DFT results

* Y2CrVO8 (F222): r2SCAN+SOC μ₀M_spin 0.07 T
* Sc2Fe3Co (R-3m): r2SCAN+SOC μ₀M_spin 0.91 T
* MnPd5P (P4/mmm): r2SCAN+SOC μ₀M_spin 0.52 T [measured: saturation moment per atom 0.5714 μB (anti-CeCoIn5-type tetragonal, powder, 2 K, isothermal magnetization)]
* rhombohedral V$_5$Co$_8$ (R$\bar{3}$m): r2SCAN+SOC μ₀M_spin 0.73 T